| compound | symmetry | method | vibrational entropy (50 K) [J/(mol K)] | vibrational entropy (100 K) [J/(mol K)] | vibrational entropy (200 K) [J/(mol K)] | vibrational entropy (298 K) [J/(mol K)] | vibrational entropy (600 K) [J/(mol K)] | vibrational entropy (1000 K) [J/(mol K)] | observed |
|---|---|---|---|---|---|---|---|---|---|
| Ag2Ga2TeS3 | C2 | DFT-r2SCAN | 56.0 | 124.0 | 228.0 | 299.2 | 432.8 | 533.6 | - |
| cobalt diphosphide (CoP2) | #14 | DFT-r2SCAN | 0.9 | 7.5 | 30.6 | 52.5 | 99.0 | 135.9 | - |
| Nb3AsTe3 | #176 | DFT-r2SCAN | 24.5 | 83.3 | 179.2 | 243.6 | 361.9 | 450.1 | - |
| half-Heusler MnNiSb | - | DFT-r2SCAN | 7.2 | 29.7 | 69.3 | 96.6 | 147.3 | 185.4 | - |
| Tb2Co2I | #194 | DFT-r2SCAN | 32.5 | 87.0 | 161.0 | 208.5 | 294.0 | 357.0 | - |
| chalcopyrite TlCuS2 | - | DFT-r2SCAN | 24.8 | 58.0 | 110.4 | 146.4 | 213.6 | 264.0 | standard entropy = 172.7 J/(mol K) (298 K, EMF) |
| Sr2AlO4 | #139 | DFT-r2SCAN | 7.7 | 35.0 | 98.0 | 151.2 | 260.4 | 346.5 | - |
| RbV5S8 | Cm | DFT-r2SCAN | 25 | 98 | 252 | 370 | 598 | 774 | - |